Simulation summary

Compound; Symmetry; System; Method; Remark; Result; experiment
amorphous Fe57P20W13Co10; -; -; r2SCAN; a learned potential made the glass; "vibrational entropy at 300 K 3.58 k_B per atom; zero-point energy 38.3 meV/atom"; -
amorphous Al80B20 oxynitride with 24% N; -; -; r2SCAN+rVV10; a learned potential made the glass; "vibrational entropy at 300 K 1.48 k_B per atom; zero-point energy 101 meV/atom"; -
Zr₃Pt; Pm3̄n, cubic; -; r2SCAN, harmonic; -; "ratio of the lowest phonon gap's upper edge to its lower (1 if there is no gap) by r2SCAN 1; zero-point energy by r2SCAN 23.1 meV per atom; vibrational entropy at 298 K by r2SCAN 161.2 J/(mol K)"; -
Ti11CuP8; Pbam; -; r2SCAN; -; "energy above hull 11 meV/atom; cohesive energy 5.33 eV/atom; states at Fermi level 0.62 per eV per atom; unenhanced Sommerfeld coefficient 29.4 mJ/(mol K²); density 4.68 g/cm³"; -
Hf2FeB2; Cmmm; -; r2SCAN; -; "energy above hull 76 meV/atom; cohesive energy 6.60 eV/atom; states at Fermi level 0.42 per eV per atom; unenhanced Sommerfeld coefficient 4.95 mJ/(mol K²); density 11.69 g/cm³; formation energy with spin-orbit coupling -0.647 eV/atom"; -
Li₂SrGeS₄; I4̄2m, tetragonal; temperature: 300; PET-MAD, anharmonic (SCPH), at 300 K, on a structure that the potential relaxed and DFT didn't; -; "volume at 300 K by SCPH in a learned potential 21.37 Å³ per atom; vibrational entropy at 300 K by SCPH in a learned potential 221.6 J/(mol K)"; volume = 20.73 Å³/atom (293 K, diffraction)
Y₄Rh₃In; P4/mmm, tetragonal; -; r2SCAN; -; "energy above hull 93 meV/atom; cohesive energy 5.14 eV/atom; states at Fermi level 0.55 per eV per atom; unenhanced Sommerfeld coefficient 10.40 mJ/(mol K²); density 7.50 g/cm³"; -
amorphous Zr₀.₇Y₀.₂₁Hf₀.₀₉OxNy (N/(N+O) = 0.08); -; -; r2SCAN+rVV10; a learned potential made the glass; "vibrational entropy at 300 K 2.35 k_B per atom; zero-point energy 66.3 meV/atom"; -